When cubic KAg$_3$TiS$_4$ in P-43m, No. 215 is calculated with r²SCAN+rVV10, the formation energy is -0.84 eV/atom. When KCuHfSe3 in P21/m is calculated with r2SCAN, the formation energy is -1.30 eV/atom. We ran r2SCAN on trigonal KAg$_3$S$_2$ in P-3m1, No. 164 and found that its formation energy is -0.48 eV/atom. When tetragonal TlY$_2$Te$_6$ in I4/mmm, No. 139 is calculated with r²SCAN+rVV10, the formation energy is -0.98 eV/atom. When tetragonal LuAlTe in P4/nmm, No. 129 is calculated with PBEsol, the formation energy is -0.67 eV/atom. When orthorhombic GdPtBe in Pnma, No. 62 is calculated with r2SCAN, the formation energy is -0.83 eV/atom. When monoclinic Mn(OH)Br in C2/m, No. 12 is calculated with r²SCAN+rVV10, the formation energy is -1.39 eV/atom. When tetragonal LaNiSi in I4$_1$md, No. 109 is calculated with r²SCAN+rVV10, the formation energy is -0.73 eV/atom. When NaCu3TiSe4 in P-43m is calculated with HSE06, the formation energy is -0.85 eV/atom. We ran PET-OMAD-S (machine-learned potential) on trigonal Ga$_2$InP$_3$ in P3m1, No. 156 and found that its formation energy is -0.31 eV/atom. When orthorhombic TaW in Cmmm, No. 65 is calculated with PBE, the formation energy is -0.06 eV/atom. We ran PBE on Sr2Ge in Fm-3m and found that its formation energy is -0.52 eV/atom. When VO in P-6m2 is calculated with r²SCAN+U, the formation energy is -2.07 eV/atom. Experiment gives VO (face-centred cubic, Fm-3m) a formation enthalpy of -431.8 kJ/mol (298 K). When rhombohedral Cu$_3$FeF$_6$ in R-3, No. 148 is calculated with r²SCAN+U, the formation energy is -1.71 eV/atom. We ran r²SCAN+rVV10 on cubic VReCl$_6$ in Fm-3m, No. 225 and found that its formation energy is -1.00 eV/atom. We ran SevenNet-0 (machine-learned potential) on trigonal ZrTi$_2$C$_3$ in P-3m1, No. 164 and found that its formation energy is -0.84 eV/atom. When TaS2 in R3m is calculated with optB86b-vdW, the formation energy is -1.12 eV/atom. In the lab, TaS2 (P63/mmc) shows a formation enthalpy of -354 kJ/mol (powder, Kubaschewski's thermochemical tables). When rhombohedral CdGa$_2$O$_4$ in R3m, No. 160 is calculated with PBEsol, the formation energy is -1.66 eV/atom. In the lab, CdGa2O4 (Fd-3m) shows a formation enthalpy of -2.007 eV/atom (298 K, Kubaschewski's thermochemical tables). We ran r2SCAN on orthorhombic Ca$_2$Pd in Pnma, No. 62 and found that its formation energy is -0.51 eV/atom. We ran r²SCAN+U on trigonal Li$_2$CoO$_2$F in P-3m1, No. 164 and found that its formation energy is -2.19 eV/atom. We ran r²SCAN+rVV10 on CdGaI3 in P-31m and found that its formation energy is -0.42 eV/atom. We ran r²SCAN+rVV10 on celestine (SrSO4) in Pnma and found that its formation energy is -2.49 eV/atom. Measurements on it find a formation enthalpy of -1453.1 kJ/mol (298 K). We ran PBEsol on cubic CsK$_2$Bi in Fm-3m, No. 225 and found that its formation energy is -0.39 eV/atom. When GeSbI2 in P-3m1 is calculated with r²SCAN+rVV10, the formation energy is -0.21 eV/atom.